First-principles data

r2SCAN run on LaAg10Zn2 (Fmmm) finished: average volume per atom = 18.5 Å^3/atom
r2SCAN+rVV10 run on C12H28N4O2P2 (P-1) finished: average volume per atom = 8.5 Å^3/atom; vs experimental value: volume = 9.15 Å³/atom (diffraction)
PBEsol run on intermetallic Ag2Ni3Zn (P4/mmm) finished: average volume per atom = 12.8 Å^3/atom
r2SCAN run on Sn2MgO3 (tin magnesium oxide) (Pmn21) finished: average volume per atom = 19.1 Å^3/atom
r2SCAN run on AgTaWO6 (silver tantalum tungsten oxide) (Ima2) finished: average volume per atom = 15.4 Å^3/atom
r2SCAN run on intermetallic YPt2Zn3 (P6/mmm) finished: average volume per atom = 17.0 Å^3/atom
r2SCAN+rVV10 run on Cs3GdP2S8 (P21) finished: average volume per atom = 28.2 Å^3/atom
PBEsol run on intermetallic NiFe (Pm-3m) finished: average volume per atom = 11.1 Å^3/atom; vs experimental value: NiFe (P4/mmm): volume = 11.49 Å³/atom (diffraction)
SCAN+rVV10 run on 1T-PdS2 (P-3m1) finished: average volume per atom = 17.7 Å^3/atom; vs experimental value: PdS2 (Pbca): volume = 18.99 Å³/atom (diffraction)
r2SCAN+rVV10 run on InMoO4(O2) (P21/c) finished: average volume per atom = 12.8 Å^3/atom
r2SCAN run on Sr3Ga2Ge2 (strontium gallium germanide) (C2/m) finished: average volume per atom = 27.8 Å^3/atom
r2SCAN run on NdGeH (Cmcm) finished: average volume per atom = 17.3 Å^3/atom